Computed values

Calculations on ordered In0.5Al0.5P (P3m1) (-4.5% equibiaxial strain in (0001)) with GW (G0W0@PBE) yield a computed bandgap energy of 1.64 eV. In experiments on In0.5Al0.5P (alloy, F-43m), the smallest direct gap is 2.61 eV (film, 6e+17 carriers per cm³, p-type cladding layer in laser structure, photoreflectance).

Calculations on tetragonal lithium metaborate with DD-r2SCANH yield a computed bandgap energy of 11.44 eV. In the lab, LiBO2 (P21/c) shows an optical gap of 7.56 eV (vacuum-UV transmission cutoff).